First-principles data

Formula & Space group & System & Functional & Remark & Result & lab value \\
\hline
MoCuO4 & Cmcm, #63 & - & r²SCAN+rVV10 & - & calculated max. energy gap near E_F 1.162 eV; calculated electronic gap between occupied and empty levels 0.768 eV & - \\
MnLu2Se4 & I41/amd, #141 & Zr_Lu center, 1/8 substitution & HSE & doubtful: the moment doesn't fit the electron count, so bands are partly filled on this k-mesh & calculated max. energy gap near E_F 1.190 eV; calculated electronic gap between occupied and empty levels 0.000 eV; net magnetic moment of the simulation cell (spin only) 19.5 μB; largest single-site spin moment (m_max) 4.463 μB & - \\
SrCaSb & I4/mmm & - & MVS & - & calculated max. energy gap near E_F 0.502 eV; calculated electronic gap between occupied and empty levels 0.502 eV & - \\
KIO3 & R3, #146 & - & MGGAC & - & calculated max. energy gap near E_F 3.721 eV; calculated electronic gap between occupied and empty levels 3.721 eV & KIO3 (P1): optical gap 4.02 eV (single crystal, 298 K, optical absorption edge) \\
Pd6LuNaO8 & Pm-3, #200 & neutral Vac_O center, supercell of 32 atoms & HSE & - & calculated max. energy gap near E_F 0.535 eV; calculated electronic gap between occupied and empty levels 0.535 eV & - \\
Pt4Ti4GeSi3 & I-42m, #121 & neutral Cu_i center, supercell of 24 atoms & GGA-PBEsol & - & calculated max. energy gap near E_F 0.848 eV; calculated electronic gap between occupied and empty levels 0.000 eV & - \\
BaP10 & Cmc21, #36 & - & r²SCAN0 & - & calculated max. energy gap near E_F 2.766 eV; calculated electronic gap between occupied and empty levels 2.766 eV & - \\
CaMgAsO4F & C2/c & P substituting for O (3-fold site), 12.5% P & GW (G₀W₀@r²SCAN) & doubtful & calculated max. energy gap near E_F 2.424 eV & - \\
SiC2N4 & Pn-3m, #224 & - & vdW-DF2 & - & calculated max. energy gap near E_F 3.650 eV; calculated electronic gap between occupied and empty levels 3.650 eV & - \\
scheelite-type VYO4 & - & neutral Va_O center, supercell of 24 atoms & DD-r²SCANH & doubtful & calculated max. energy gap near E_F 2.768 eV & undoped VYO4 (I41/amd): band gap 3.5 eV \\
Al3P2As & P3m1 & neutral As vacancy, 24-atom cell & GGA-PBEsol & doubtful: the moment doesn't fit the electron count, so bands are partly filled on this k-mesh & calculated max. energy gap near E_F 0.654 eV; calculated electronic gap between occupied and empty levels 0.000 eV & - \\
rocksaline MoMgN2 & - & - & LDA & - & calculated max. energy gap near E_F 0.747 eV; calculated electronic gap between occupied and empty levels 0.747 eV & - \\
InAl4P5 & I-4 & O substituting for P (next to 4 Al), 1 in 15 & PBE0 & doubtful: the moment doesn't fit the electron count, so bands are partly filled on this k-mesh & calculated max. energy gap near E_F 1.777 eV; calculated electronic gap between occupied and empty levels 0.000 eV; net magnetic moment of the simulation cell (spin only) 0.750 μB; largest single-site spin moment (m_max) 0.024 μB & - \\
La2NiPtO6 & C2/m & Al substituting for Ni, 1 in 4 & GGA-PBEsol & not the ground state & calculated max. energy gap near E_F 0.309 eV; calculated electronic gap between occupied and empty levels 0.000 eV & - \\
chalcopyrite CuBS2 & - & Ta_Cu center, 1/8 substitution & HSE & - & calculated max. energy gap near E_F 1.440 eV; calculated electronic gap between occupied and empty levels 0.576 eV & undoped CuBS2 (I-42d): band gap 3.61 eV (powder, UV-Vis diffuse reflectance) \\
InScYN3 & C2, #5 & - & r²SCAN & - & calculated max. energy gap near E_F 1.913 eV; calculated electronic gap between occupied and empty levels 1.913 eV & - \\
Zn3Sr2O5 & Immm, #71 & neutral Vac_O center (site 3 of 3), supercell of 50 atoms & HSE & - & calculated max. energy gap near E_F 1.430 eV; calculated electronic gap between occupied and empty levels 1.430 eV & - \\
ZrF4 & I41/amd, #141 & Ta_Zr center, 1/8 substitution & r²SCAN+D3(BJ) & - & calculated max. energy gap near E_F 5.389 eV; calculated electronic gap between occupied and empty levels 1.124 eV & - \\
AuOCl & R-3 & neutral Cl-on-Au antisite, 36-atom cell & HSE & - & calculated max. energy gap near E_F 2.319 eV; calculated electronic gap between occupied and empty levels 2.319 eV & - \\
AlN & Fm-3m, #225 & B_Al center, 1/16 substitution & DSH & - & calculated max. energy gap near E_F 5.110 eV; calculated electronic gap between occupied and empty levels 5.110 eV & undoped AlN (wurtzite, P63mc): band gap 6.2 eV (300 K, direct) \\
SnGeSb4Te8 & Pm, #6 & neutral Vac_Sb center (site 3 of 4), supercell of 28 atoms & HSE & - & calculated max. energy gap near E_F 0.290 eV; calculated electronic gap between occupied and empty levels 0.000 eV & - \\
In2ZnSe4 & P-42m, #111 & - & vdW-DF3-opt2 & - & calculated max. energy gap near E_F 0.861 eV; calculated electronic gap between occupied and empty levels 0.861 eV & In2ZnSe4 (I-4): band gap 1.82 eV \\
ordered Cs0.4Li0.6I & C2/m, #12 & Te_I center (3-fold site), 20% Te substitution & HSE & - & calculated max. energy gap near E_F 2.629 eV; calculated electronic gap between occupied and empty levels 1.433 eV; net magnetic moment of the simulation cell (spin only) 1 μB; largest single-site spin moment (m_max) 0.499 μB & - \\
rock-salt ZnO & - & Y_Zn center, 12.5% Y substitution & mBEEF & - & calculated max. energy gap near E_F 1.345 eV; calculated electronic gap between occupied and empty levels 0.000 eV & undoped ZnO (hexagonal): band gap 3.2 eV (300 K, direct) \\
RbMgH2F & P4/mmm & neutral Mg interstitial, 40-atom cell & HSE & - & calculated max. energy gap near E_F 2.441 eV; calculated electronic gap between occupied and empty levels 1.542 eV & - \\
rhombohedral AlLaO3 & R-3c, #167 & - & HSE & - & calculated max. energy gap near E_F 5.310 eV; calculated electronic gap between occupied and empty levels 5.310 eV & band gap 5.6 eV (perovskite) \\
MoMgBa2O6 & Fm-3m, #225 & - & MGGAC & - & calculated max. energy gap near E_F 2.575 eV; calculated electronic gap between occupied and empty levels 2.575 eV & band gap 2.7 eV (powder, diffuse reflectance) \\
SnRbCsI6 & F-43m, #216 & - & TPSSh & - & calculated max. energy gap near E_F 2.212 eV; calculated electronic gap between occupied and empty levels 0.827 eV & - \\
Mn2Na3SbO6 & C2/m, #12 & neutral Vac_Mn center, supercell of 48 atoms & HSE & - & calculated max. energy gap near E_F 2.212 eV; calculated electronic gap between occupied and empty levels 2.212 eV; net magnetic moment of the simulation cell (spin only) 3 μB; largest single-site spin moment (m_max) 4.439 μB & - \\
fluorite CeO2 & - & neutral Ce_i center, supercell of 24 atoms & r²SCAN & - & calculated max. energy gap near E_F 2.084 eV; calculated electronic gap between occupied and empty levels 0.000 eV & undoped CeO2 (fluorite, Fm-3m): band gap 3.2 eV (single crystal, UV-visible absorption) \\
Al3P2Sb & I-4m2 & Ge substituting for Al (next to 2 P and 2 Sb), 1 in 15 & DD-RSH-CAM & doubtful: the moment doesn't fit the electron count, so bands are partly filled on this k-mesh & calculated max. energy gap near E_F 0.837 eV; calculated electronic gap between occupied and empty levels 0.000 eV; net magnetic moment of the simulation cell (spin only) 0.750 μB; largest single-site spin moment (m_max) 0.105 μB & - \\
Al7As6Sb & Cm, #8 & Si_Al center (site 5 of 7), 1/21 substitution & GGA-PBEsol & - & calculated max. energy gap near E_F 0.890 eV; calculated electronic gap between occupied and empty levels 0.000 eV & - \\